Simulation summary

According to PBEsol, Al2GaAs3 (space group I-4m2) ([001] axis strained uniaxially by -1%) has an electron effective mass m* of 0.10 m0.
According to HSE06, Cd2Cs3I2Br5 (space group I4/mmm) has a calculated Eg^dir of 2.64 eV.
According to LDA, InYNAs (space group P3m1) has a heat of formation of -0.85 eV atom⁻¹.
At the revTPSS level, vacancy-ordered double perovskite cesium hexaiodoplatinate(IV) shows a cell volume per atom of 43.1 Å^3/atom. In the lab, it shows a volume of 38.59 Å³/atom (diffraction).
According to G0W0 from r2SCAN, CaS2O7 (space group P21) has a minimum direct G0W0 band gap (r2SCAN starting point) of 9.88 eV and a r2SCAN-based G0W0 direct–fundamental gap difference of 0.02 eV.
According to PBE, LaGdSc2O6 (space group Pmn21) has a heat of formation of -3.50 eV atom⁻¹.
At the PBEsol+D3(BJ) level, cubic SrF2 (space group Fm-3m) shows a cell volume per atom of 15.6 Å^3/atom. In experiments on it, the volume is 16.26 Å³/atom (diffraction).
At the r2SCAN level, KZnSO4F (space group P63) shows a heat of formation of -1.93 eV atom⁻¹.